Computed values

SnZnCa (Pnma)
functional: DFT-r2SCAN
E above hull: 23 meV/atom
energy of cohesion: 2.84 eV atom⁻¹
DOS at E_F: 0.18 per eV per atom
Sommerfeld parameter γ from the bare DOS at E_F: 1.26 mJ/(mol K²)
density ρ: 5.22 g/cm3
DFT+SOC formation energy: -0.568 eV atom⁻¹

Sr2IrInC (P4/mmm)
functional: DFT-r2SCAN
E above hull: 92 meV/atom
energy of cohesion: 4.45 eV atom⁻¹
DOS at E_F: 0.40 per eV per atom
Sommerfeld parameter γ from the bare DOS at E_F: 4.70 mJ/(mol K²)
density ρ: 6.86 g/cm3
DFT+SOC formation energy: -0.306 eV atom⁻¹

Sr2NiPd4Ge3 (P-4m2)
functional: DFT-r2SCAN
E above hull: 77 meV/atom
energy of cohesion: 4.22 eV atom⁻¹
DOS at E_F: 0.54 per eV per atom
Sommerfeld parameter γ from the bare DOS at E_F: 12.7 mJ/(mol K²)
density ρ: 7.57 g/cm3

NaCuTiSeS2 (Cmcm)
functional: DFT-r2SCAN
E above hull: 33 meV/atom
energy of cohesion: 4.18 eV atom⁻¹
DOS at E_F: 0.14 per eV per atom
Sommerfeld parameter γ from the bare DOS at E_F: 1.98 mJ/(mol K²)
density ρ: 4.00 g/cm3

NbInS2 (P-6m2)
functional: DFT-r2SCAN
E above hull: 0.0 meV/atom
energy of cohesion: 4.73 eV atom⁻¹
DOS at E_F: 0.38 per eV per atom
Sommerfeld parameter γ from the bare DOS at E_F: 3.56 mJ/(mol K²)
density ρ: 5.41 g/cm3

Au2AgPd (Fm-3m)
functional: DFT-r2SCAN
E above hull: 31 meV/atom
energy of cohesion: 3.54 eV atom⁻¹
DOS at E_F: 0.27 per eV per atom
Sommerfeld parameter γ from the bare DOS at E_F: 2.56 mJ/(mol K²)
density ρ: 14.97 g/cm3
DFT+SOC formation energy: -0.087 eV atom⁻¹

AuCu3-type Ga3Lu
functional: DFT-r2SCAN
E above hull: 0.0 meV/atom
energy of cohesion: 3.71 eV atom⁻¹
DOS at E_F: 0.41 per eV per atom
Sommerfeld parameter γ from the bare DOS at E_F: 3.88 mJ/(mol K²)
density ρ: 8.84 g/cm3
experiment: Sommerfeld coefficient = 8.52 mJ/(mol K²) (below 8 K, from the heat capacity, on a single crystal)

Sn2NpLi3Se6 (C2/m)
functional: DFT-r2SCAN
E above hull: 49 meV/atom
energy of cohesion: 3.66 eV atom⁻¹
DOS at E_F: 0.31 per eV per atom
Sommerfeld parameter γ from the bare DOS at E_F: 8.8 mJ/(mol K²)
density ρ: 5.69 g/cm3
DFT+SOC formation energy: -1.090 eV atom⁻¹

AgZr2 (I4/mmm)
functional: DFT-r2SCAN
E above hull: 0.0 meV/atom
energy of cohesion: 4.85 eV atom⁻¹
DOS at E_F: 0.53 per eV per atom
Sommerfeld parameter γ from the bare DOS at E_F: 3.72 mJ/(mol K²)
density ρ: 7.55 g/cm3

Cu10HfY (Pmmm)
functional: DFT-r2SCAN
E above hull: 54 meV/atom
energy of cohesion: 4.23 eV atom⁻¹
DOS at E_F: 0.62 per eV per atom
Sommerfeld parameter γ from the bare DOS at E_F: 17.5 mJ/(mol K²)
density ρ: 8.93 g/cm3
DFT+SOC formation energy: -0.110 eV atom⁻¹

NiPt2 (Pnma)
functional: DFT-r2SCAN
E above hull: 24 meV/atom
energy of cohesion: 5.44 eV atom⁻¹
DOS at E_F: 0.65 per eV per atom
Sommerfeld parameter γ from the bare DOS at E_F: 4.56 mJ/(mol K²)
density ρ: 17.55 g/cm3
DFT+SOC formation energy: -0.088 eV atom⁻¹

LaY4Cu5 (P4/mmm)
functional: DFT-r2SCAN
E above hull: 30 meV/atom
energy of cohesion: 4.18 eV atom⁻¹
DOS at E_F: 0.61 per eV per atom
Sommerfeld parameter γ from the bare DOS at E_F: 14.3 mJ/(mol K²)
density ρ: 6.30 g/cm3

Rb2Na(O2)4 (C2/m)
functional: DFT-r2SCAN
E above hull: 0.0 meV/atom
energy of cohesion: 3.05 eV atom⁻¹
DOS at E_F: 0.32 per eV per atom
Sommerfeld parameter γ from the bare DOS at E_F: 8.1 mJ/(mol K²)
density ρ: 2.83 g/cm3

EuSiTeO6 (P312)
functional: DFT-r2SCAN
E above hull: 100 meV/atom
energy of cohesion: 5.18 eV atom⁻¹
DOS at E_F: 0.39 per eV per atom
Sommerfeld parameter γ from the bare DOS at E_F: 8.28 mJ/(mol K²)
density ρ: 5.85 g/cm3
DFT+SOC formation energy: -2.269 eV atom⁻¹

Nb4TaC5 (Immm)
functional: DFT-r2SCAN
E above hull: 12 meV/atom
energy of cohesion: 7.82 eV atom⁻¹
DOS at E_F: 0.35 per eV per atom
Sommerfeld parameter γ from the bare DOS at E_F: 8.1 mJ/(mol K²)
density ρ: 9.06 g/cm3
DFT+SOC formation energy: -0.647 eV atom⁻¹

Sc2Pd5Pt (Pbam)
functional: DFT-r2SCAN
E above hull: 2 meV/atom
energy of cohesion: 5.19 eV atom⁻¹
DOS at E_F: 0.65 per eV per atom
Sommerfeld parameter γ from the bare DOS at E_F: 12.16 mJ/(mol K²)
density ρ: 10.8 g/cm3
DFT+SOC formation energy: -0.901 eV atom⁻¹